According to CHGNet 0.3.0 (machine-learned potential), NiSrSi in P4/nmm (remark: doubtful: it relaxed to a cell whose proportions differ from the given one's by over 8%) has a volume per atom of 23.3 A^3/atom.
According to r2SCAN, Mo2CuAl5 in P4/mmm has a volume per atom of 14.5 A^3/atom.
According to rigid-ion Morse (force field), thortveitite-type scandium pyrogermanate has a volume per atom of 12.6 A^3/atom.
At the PBEsol level, In2AlSbAs2 in P-3m1 shows a volume per atom of 22.7 A^3/atom.
At the r²SCAN+D3(BJ)-ATM level, In2Rb in Imma shows a volume per atom of 33.2 A^3/atom.
According to HSE06+D3(BJ), AuSI in P-1 has a volume per atom of 26.6 A^3/atom.
According to optB86b-vdW, Bi2Sb2Se3 in R-3m has a volume per atom of 29.6 A^3/atom.
According to PBEsol, PtIn2 in Fm-3m has a volume per atom of 21.6 A^3/atom. Experiment gives it a volume of 21.37 Å³/atom (diffraction).